Calculations on vanadium substituting for Sr in Sr3BaO4 [Cmmm] (2b site (0.5, 0, 0)) with r2SCAN with HSE06 band edges yield an E_ZPL (electron capture, initial charge +3) of 2.26 eV, a relaxation energy for electron capture in charge state +3 of 1.33 eV, a ⟨ħω⟩ (e⁻ capture, initial q = +3) of 75 meV and a HR factor S, lower limit (e⁻ capture, charge state +3) of 17.7. With HSE06, we obtain for Pu2InNaCl8 [P2/m] a theoretical VBM–CBM gap of 2.61 eV. With r2SCAN, we obtain for VZn2N3 [Cmc21] a largest eigenvalue of κ_lat (r2SCAN, phonon BTE, T = 300 K) of 28.62 W/mK, a κ_L (avg., isotopically pure, 300 K, r2SCAN-BTE) of 28.55 W/mK, a four-phonon contribution to the total scattering rate of heat-carrying phonons at 300 K (BTE, r2SCAN) of 6.3 %, a cutoff MFP giving half of the total lattice thermal conductivity at 300 K by the BTE with the r2SCAN meta-GGA of 287.0 nm, an a-axis lattice thermal conductivity at 300 K (r2SCAN, phonon BTE) of 27.15 W/mK and a b-axis lattice thermal conductivity at 300 K from the Boltzmann transport equation with r2SCAN of 26.92 W/mK. Calculations on ZnMgS2 [I-42d] (+3% axial strain in the [110] direction) with r2SCAN yield a lowest zone-center optical phonon frequency (negative if imaginary) of 105.0 cm-1. Calculations on BiYI6 [C2] with r2SCAN+rVV10 yield an energy above the hull (EAH) of 4 meV/atom, an E_coh per atom of 3.02 eV/atom, a crystallographic density D_x of 5.12 g/cm³ and a formation energy per atom including spin-orbit coupling of -1.014 eV/atom. Calculations on Rh3ErSi2 [Imma] with r2SCAN yield a bulk modulus of 189 GPa. Calculations on Co8Li3ZnGe4 [I4/mmm] with r2SCAN yield a V/N of 11.2 Å3/atom. With r2SCAN, we obtain for AgInGeO4 [I-4] an elastic constant C11 of 97.3 GPa, an elastic constant C12 of 65.5 GPa, an elastic constant C13 of 58.1 GPa, an elastic constant C33 of 56.9 GPa, an elastic constant C44 of 15.0 GPa and an elastic constant C66 of 16.9 GPa. With r2SCAN+SOC, we obtain for the (111) face of GaIn8Pt3 [Pm-3m] (7.4 Å thick film) (remark: doubtful: it includes the strain energy of another functional's geometry) a specific surface energy of 0.76 J m⁻². With r2SCAN, we obtain for TiNa2Te3O12 [C2/m] a m_e* (4° from [10−1]) of 0.47 m0, an electron effective mass along the b axis of 0.57 m0 and a m_e* at 23° from the ab-plane normal of 0.64 m0. With QSGW, we obtain for Cd2MgSe3 [Imm2] a QSGW direct band gap of 3.13 eV. Calculations on Ru2NiBaO8 [C2/m] with r2SCAN+U shifted to the HSE06 gap yield a theoretical energy difference ΔE (absorption onset minus band gap) of 0.33 eV, a direct absorption onset at α = 10 μm⁻¹ of 2.94 eV, an α_direct at λ = 589 nm of 0.00 per μm and an ideal solar cell efficiency for a 0.5 μm thick absorber with direct absorption only of 12.5 %. With PBEsol, we obtain for MoCs2OBr5 [I4mm] (under biaxial strain of -1.5% in the (001) plane) (remark: without LO-TO splitting) a highest optical phonon frequency at Γ of 957 cm-1. With PBEsol, we obtain for Ga(P)[0] (next to 2 Ga and 2 In) in Ga2In6P3As5 [P1] (32-atom supercell, elemental reference states) an energy of formation of 1.76 eV. Calculations on Ti5Sn2C3 [R-3m] with r2SCAN yield a zz component of the Sn electric-field-gradient tensor in its principal axis system of -29.3 ×10²¹ V/m² and a (V_xx − V_yy)/V_zz at the Sn site of 0.00. With r2SCAN, we obtain for AgPd2Ba3 [R-3c] a ρλ product along the least favorable axis of 47.1 ×10⁻¹⁶ Ω m². Calculations on Ge7Si25 [P1] with r2SCAN+SOC yield an energy separation of the spin-split valence bands of 0.00 meV and a conduction-band spin splitting of 1 meV. With r2SCAN+rVV10 shifted to the HSE06 gap, we obtain for C12H8Br2N2O2Os [Pc] a static index of refraction (electronic only) of 1.93, an electronic contribution to the dielectric constant of 3.71, a RI at 589 nm of 2.01, a long-wavelength Δn of 0.161, a double refraction for 589 nm light of 0.191 and a constringence of 12. Calculations on Cu2GaCrO4 [P-3m1] with HSE06 yield a theoretical direct band gap of 2.93 eV. In experiments on Cu2GaCrO4 (alloy, 3-layer polytype, R-3m), the smallest direct gap is 3.13 eV (film, 300 K, transmittance). With r2SCAN+rVV10, we obtain for CuC2S2O6F6 [P-1] an electron effective mass parallel to the layers of 31 m0, a DOS effective mass m_d* of the conduction band of 19 m0, a conduction band effective density of states N_c at 300 K of 2.1e+21 cm⁻³, an energy separation to the next conduction band of the same spin of 4.81 eV, an effective hole mass of 8.7 m0 and an in-plane hole mass of 5.8 m0. Calculations on holes in Ag2HgGeTe3Se [Cm] with r2SCAN+SOC (remark: The undoped crystal's own electrons and holes change the coefficient by 10 μV/K or more up to 10¹⁸ per cm³ at 300 K, up to 10¹⁹ at 600 K and up to 10²⁰ at 900 K, and the second set's often at heavier doping and lower temperature too. Those values, of which some even have their sign reversed, hang on the gap, and on giving electrons and holes the same relaxation time. r2SCAN usually makes a gap too narrow. HSE06 gives these bands a gap of 0.38 eV) yield a thermopower at 300 K for a doping level of 1e+18 cm⁻³ of 107 uV/K, a thermopower at 300 K for a doping level of 1e+19 cm⁻³ of 167 uV/K, a thermopower at 300 K for a doping level of 1e+20 cm⁻³ of 86 uV/K and a thermopower at 300 K for a doping level of 1e+21 cm⁻³ of 46 uV/K. Calculations on Rh5FeMg2B2 [P4/mbm] with r2SCAN yield an occupation n_3d per Fe atom of 6.4, a band center ε_3d − E_F of occupied Fe states of -3.80 eV, an occupation n_4d per Rh atom of 8.4, a band center ε_4d − E_F of occupied Rh states of -2.92 eV, an occupation n_2p per B atom of 2.5 and a band center ε_2p − E_F of occupied B states of -4.63 eV. Calculations on YHgPb2 [P4/mmm] with r2SCAN yield an Y 4d projected DOS at the Fermi level (states/eV per Y atom) of 0.70, a Hg 5d projected DOS at the Fermi level (states/eV per Hg atom) of 0.018, a Pb 6s projected DOS at the Fermi level (states/eV per Pb atom) of 0.054 and a Pb 6p projected DOS at the Fermi level (states/eV per Pb atom) of 0.42. Calculations on Pt2Sn2TaTe10 [C2/m] with MACE-MPA-0 (machine-learned potential) (remark: doubtful: it includes the strain energy of another functional's geometry) yield a formation enthalpy of -0.26 eV/atom.